DFT results

When K3CdF7 [Cm] is calculated with HSE06 hybrid DFT, the magnitude of the largest F magnetic moment within atomic spheres is 0.49 Bohr magnetons.

We ran r2SCAN meta-GGA on Y2Zn2Si3 [Cmcm] and found that its reflectance (λ = 450 nm) is 53 %, its reflectance (λ = 550 nm) is 54 %, its reflectance (λ = 633 nm) is 57 % and its reflectance (λ = 650 nm) is 56 %.

We ran r2SCAN with HSE06 band edges on a Zn-site vacancy in ZnSiAsP [Cc] (remark: further charges may be stable) and found that its 0–0 transition energy for electron capture starting from charge state +2 is 1.30 eV, its relaxation energy for electron capture in charge state +2 is 0.24 eV, its mean phonon energy ħω for electron capture at q = +2 is 31 meV, its S (Huang–Rhys, lower bound) for e⁻ capture at q = +2 is 7.7, its classical barrier height E_b for radiationless electron capture at defect charge +2 is 1.21 eV and its luminescence band maximum for radiative capture of an electron by the defect with charge +2 is 1.07 eV.

When WMnCo2 [F-43m] is calculated with r2SCAN meta-GGA, the theoretical density is 11.76 g/cm3, the ΔE vs. competing phases is 304 meV/atom, the cohesive energy (E_coh) is 4.97 eV atom⁻¹ and the D(E_F) is 0.84 per eV per atom.

We ran r2SCAN+rVV10 on InAlF6 [C2/m] and found that its main component V_zz of the EFG tensor at In is 10.3 ×10²¹ V/m², its EFG asymmetry (In) is 0.70, its In quadrupolar coupling magnitude is 193 MHz, its highest-frequency In NQR line is 30.8 MHz, its main component V_zz of the EFG tensor at Al is -0.68 ×10²¹ V/m² and its EFG asymmetry (Al) is 0.70.

In experiments on Mn5SiB2 (I4/mcm), the saturation moment per atom is 0.7664 μB (polycrystal, 5 K, SQUID magnetometry). When Mn5SiB2 [I4/mcm] is calculated with r2SCAN meta-GGA, the site magnetic moment (max.) is 2.39 Bohr magnetons, the net magnetization is 1.39 T, the magnitude of the spin polarization at the Fermi level is 44 % and the energy of the lowest non-ferromagnetic order relative to the ferromagnetic state is 56 meV per magnetic atom.

When BiScS3 [P21/m] is calculated with r2SCAN+rVV10, the energy above the hull (EAH) is 50 meV/atom, the cohesive energy (E_coh) is 4.48 eV atom⁻¹, the theoretical density is 4.63 g/cm3 and the ΔE_f with SOC is -1.221 eV atom⁻¹.

We ran r2SCAN+rVV10 with HSE06 band edges on In vacancy in Ag2In2Te3S [C2] (remark: further charges may be stable) and found that its (1+/1-) charge transition level above the VBM is 0.17 eV, its (1+/1-) charge transition level below the CBM is 0.89 eV, its (1-/3-) charge transition level above the VBM is 0.90 eV and its (1-/3-) charge transition level below the CBM is 0.16 eV.

When Ba3InSe4Cl [I4/mcm] is calculated with r2SCAN with spin–orbit coupling, the depth of the split-off band below the valence-band maximum is 0.40 eV, the valence-band spin splitting is 0.00 meV, the linear spin-splitting coefficient for holes is 0.00 eV Å, the conduction-band spin splitting Δ_c is 0.00 meV and the k-linear conduction-band spin-splitting coefficient is 0.00 eV Å.

We ran r2SCAN meta-GGA on CaRh2In5 [Immm] and found that its n(Rh 4d) per atom summed over filled states is 8.5, its Rh 4d-band center vs. E_F (occupied states) is -2.20 eV, its n(In 5s) per atom summed over filled states is 1.1, its In 5s-band center vs. E_F (occupied states) is -5.68 eV, its n(In 5p) per atom summed over filled states is 2.1 and its In 5p-band center vs. E_F (occupied states) is -3.17 eV.

When NaAg2InF8 [I422] is calculated with r2SCAN meta-GGA, the energy above the hull (EAH) is 6 meV/atom, the cohesive energy (E_coh) is 3.46 eV atom⁻¹ and the theoretical density is 5.42 g/cm3.

When Ir2Zn [Cm] is calculated with r2SCAN meta-GGA, the mean atoms-in-molecules (AIM) charge on Ir is -0.30 e and the mean atoms-in-molecules (AIM) charge on Zn is 0.59 e.

We ran r2SCAN meta-GGA on Hf2Pd3Cu [P4mm] and found that its main component V_zz of the EFG tensor at Cu is -2.37 ×10²¹ V/m², its EFG asymmetry (Cu) is 0.00, its Cu quadrupolar coupling magnitude is 12.6 MHz and its highest-frequency Cu NQR line is 6.31 MHz.

We ran r2SCAN with HSE06 band edges on Ta on the Li site in ferroelectric LiTaO3 [R3c] (remark: further charges may be stable) and found that its zero-phonon line for hole capture in charge state +3 is 4.33 eV, its Franck–Condon shift for hole capture at charge +3 is 1.05 eV, its avg. phonon energy (h⁺ capture at q = +3) is 77 meV, its lower bound on the electron–phonon coupling strength (Huang–Rhys S) for hole capture at defect charge +3 is 13.7, its crossing-point barrier for nonradiative multiphonon hole capture by the center in charge state +3 is 2.54 eV and its peak emission energy E_em for hole capture at charge +3 (if radiative) is 3.27 eV.

We ran r2SCAN+rVV10 on In2BrCl [Amm2] and found that its interlayer spacing in the crystal is 6.05 Å and its closest atomic contact between neighboring layers is 3.40 Å.

We ran HSE06 hybrid DFT on KNa3Pa4O12 [Im-3] and found that its theoretical bandgap energy is 5.01 eV.

We ran HSE06 hybrid DFT on a (100)-oriented surface of ScAgSe2 [P212121] (4.0 Å film) and found that its surface IP is 6.33 eV.

When Ba3Au8Zn3 [C2/m] is calculated with r2SCAN meta-GGA, the plasma energy ħω_p is 3.42 eV, the RMS Fermi velocity is 5.61 ×10⁵ m/s, the ρλ is 25.7 ×10⁻¹⁶ Ω m², the minimum plasma frequency is 2.89 eV, the maximum Drude plasma frequency is 4.00 eV and the ρλ along the most favorable axis is 19.9 ×10⁻¹⁶ Ω m².

When Sc2InAlN4 [P2/m] is calculated with HSE06 hybrid DFT, the theoretical minimum direct band gap is 2.708 eV.

When Cd4HgTe2Se3 [Cm] (-1.5% biaxial strain in the (100) plane) is calculated with r2SCAN meta-GGA, the elastic strain energy is 3.554 meV/atom and the average in-plane normal stress (+ tensile, − compressive) is -1.117 GPa.

When a nanosheet of CuSO4 [P21/m] (3 layers) is calculated with rVV10 (remark: not the ground state), the magnetic moment per atom is 0.17 μB per atom.

We ran r2SCAN meta-GGA on NiIrAu [P4/nmm] and found that its Neel temperature is 223 K, its molecular-field ordering temperature is 294 K, its T_CW is 217 K and its bandwidth of spin-wave excitations is 471 meV.

We ran r2SCAN meta-GGA on ScNiAl2 [Cmcm] and found that its mean atoms-in-molecules (AIM) charge on Sc is 1.52 e, its mean atoms-in-molecules (AIM) charge on Ni is -3.32 e and its mean atoms-in-molecules (AIM) charge on Al is 0.90 e.

When AgHfO(PO4) [C2/c] is calculated with r2SCAN meta-GGA, the n(O 2p) per atom summed over filled states is 5.0 and the centroid of the occupied O 2p PDOS (E_VBM = 0) is -3.79 eV.